Computed values

Crystal, Symmetry, System, measured, Method, Result
hcp lithium metal (Li), -, -, "Li (Im-3m): Grüneisen parameter 0.878 (295 K, measured P-V-T equation of state); Li (bcc, Im-3m): linear thermal expansion coefficient 46 10⁻⁶/K (300 K), heat capacity 24.8 J/(mol K) (298 K), standard entropy 28 J/(mol K) (298 K)", PBEsol, linear CTE α_avg (300 K) 37.16 ppm/K; Grüneisen parameter at room temperature 0.820; Cp (300 K) 23.48 J/(mol K); entropy at 298.15 K 26.56 J/(mol K)
potassium graphite (KC8), -, -, Sommerfeld coefficient 6.273 mJ/(mol K²) (low-temperature specific heat), r²SCAN, energy above hull (E_hull) 0.0 meV atom⁻¹; cohesive energy (E_coh) 6.91 eV/atom; DOS at EF 0.20 per eV per atom; bare electronic specific heat coefficient γ 4.32 mJ/(mol K²); ρ 1.99 g/cm³
Ti3Mn4Al, #123, "double counting: fixed, bands: pbesol, kelvin: 600", -, PBEsol+DMFT at 600 K with a fixed double counting, "magnetic-ion character at the poorer band edge in DMFT, set to 0 if gapless or if a wide band determines the gap 0.00 %; electronic heat capacity coefficient by DMFT 80.0 mJ/(mol K²)"
Zr3In, I4/mmm, -, -, r²SCAN, energy above hull (E_hull) 23 meV atom⁻¹; cohesive energy (E_coh) 5.14 eV/atom; DOS at EF 0.85 per eV per atom; bare electronic specific heat coefficient γ 8.04 mJ/(mol K²); ρ 7.16 g/cm³
K3NaU2S6, #12, -, -, r2SCAN+rVV10, energy above hull (E_hull) 0.0 meV atom⁻¹; cohesive energy (E_coh) 4.61 eV/atom; DOS at EF 0.16 per eV per atom; bare electronic specific heat coefficient γ 4.4 mJ/(mol K²); ρ 4.28 g/cm³; formation enthalpy with spin-orbit coupling -1.748 eV/atom
Pt2PdSe6, #162, -, -, PBEsol+DMFT, Sommerfeld coefficient 4.995 mJ/(mol K²)
MnB (manganese monoboride), #63, -, MnB (Pnma): Sommerfeld coefficient 5.48 mJ/(mol K²), PBEsol+DMFT, Sommerfeld coefficient 18.010 mJ/(mol K²)
Mn2CoInN, #123, -, -, r²SCAN, energy above hull (E_hull) 140 meV atom⁻¹; cohesive energy (E_coh) 3.87 eV/atom; DOS at EF 0.30 per eV per atom; bare electronic specific heat coefficient γ 3.50 mJ/(mol K²); ρ 7.72 g/cm³
InBPAs, #156, -, -, PBEsol, entropy at 298.15 K 103.44 J/(mol K)
Sc4ZrN5, #71, -, -, r²SCAN, energy above hull (E_hull) 4 meV atom⁻¹; cohesive energy (E_coh) 6.74 eV/atom; DOS at EF 0.14 per eV per atom; bare electronic specific heat coefficient γ 3.3 mJ/(mol K²); ρ 4.93 g/cm³
Ni3CuAl4, #47, -, -, PBEsol+DMFT, Sommerfeld coefficient 6.568 mJ/(mol K²)
HfPt6Ag, #123, -, -, r²SCAN, energy above hull (E_hull) 16 meV atom⁻¹; cohesive energy (E_coh) 6.02 eV/atom; DOS at EF 0.88 per eV per atom; bare electronic specific heat coefficient γ 16.56 mJ/(mol K²); ρ 19.07 g/cm³; formation enthalpy with spin-orbit coupling -0.575 eV/atom